Computed values

r2SCAN+rVV10 predicts that C14H18I2N2P2 (P21) has a theoretical band gap of 2.18 eV.
r2SCAN+D3(BJ) gives Br6 Cu2 Sn1 (R-3) (at 8 GPa) a volume per atom of 21.4 Å³ per atom.
r²SCAN gives YSc(BO3)2 (R-3) a number of electrons in occupied 2p states per O atom of 4.9 and an occupied O 2p band centre relative to the VBM of -2.52 eV.
r²SCAN predicts that Pd2 Si3 Y3 (Cmcm) has a distance between nearest silicon atoms of 2.46 Å, a shortest Pd–Si bond length of 2.48 Å and a shortest Y–Si bond length of 3.00 Å.
r²SCAN gives La2Mg12In7 (P-3) a stiffness coefficient c11 of 64.6 GPa, a stiffness coefficient c12 of 39.9 GPa, a stiffness coefficient c13 of 32.2 GPa, a stiffness coefficient c33 of 70.5 GPa, a stiffness coefficient c44 of 21.5 GPa and a stiffness coefficient c14 of -9.0 GPa.
r²SCAN gives Bi2 Hf3 Mn1 Zr3 (P-62m) a maximum ρλ over the transport axes of 166 ×10⁻¹⁶ Ω m².
r2SCAN+rVV10 and r2SCAN gives Ba1 Bi2 Ca1 Mg1 (Cmc21) a maximum longitudinal piezoelectric stress coefficient of 0.29 C/m2, a longitudinal piezoelectric d constant maximised over direction of 7.9 pC/N, a maximum shear piezoelectric charge constant of 13.3 pC/N, a magnitude of the hydrostatic piezoelectric coefficient d_h of 1.4 pC/N, a maximum g_33 over all directions of 46.9 mV m/N and a highest electromechanical coupling constant K² (thickness mode) of 1.0 %.
r²SCAN gives LaFeRhP2 (I-4m2) a bulk modulus K of 102 GPa.
BLYP gives Heusler Ni2TiGa a Ni spin moment of 0.00 μ_B and a Ti spin moment of 0.00 μ_B.
SCAN gives C4 Mo1 Si3 (Amm2) (at 6 GPa) a density of states within about 0.2 eV of the Fermi energy of 0.228 states/eV per atom.
r2SCAN+rVV10 gives Au1 Cs1 Se1 (Cmcm) a stiffness coefficient c44 of 14.2 GPa, a stiffness coefficient c55 of 2.5 GPa and a stiffness coefficient c66 of 0.4 GPa.
r2SCAN+rVV10 gives the (0001) surface of Al2O3 (P-3m1) a surface energy of 0.16 J m-2. In experiments on Al2O3 (phase not stated), the mean surface energy is 0.905 J/m² (face).
LDA predicts that Al1 B2 Fe2 (Cmmm) (120° spiral spin structure) has a theoretical band gap of 0.00 eV. In experiments on Al1 B2 Fe2 (Cmmm), the band gap is 0 eV (metallic, no gap).
r²SCAN gives Mg5AuZn2 (I4/mcm) a gold 5d density of states at the Fermi energy per eV per gold atom of 0.026 and a zinc 3d density of states at the Fermi energy per eV per zinc atom of 0.003.
r2SCAN+rVV10 predicts that Cu(111) on B-ended ReB2(0001) (rhenium diboride structure) has a work of separation of 2.77 J m-2, a work of adhesion (capped at twice the metal surface energy) of 2.77 J m-2, a contact angle (CA) of 60 deg and an interface distance d_int of 1.77 Å.
PBEsol predicts that Ni2 Pt2 W1 (C2/m) has a lowest optical-branch frequency at the BZ center (negative for an imaginary mode) of 128.3 1/cm.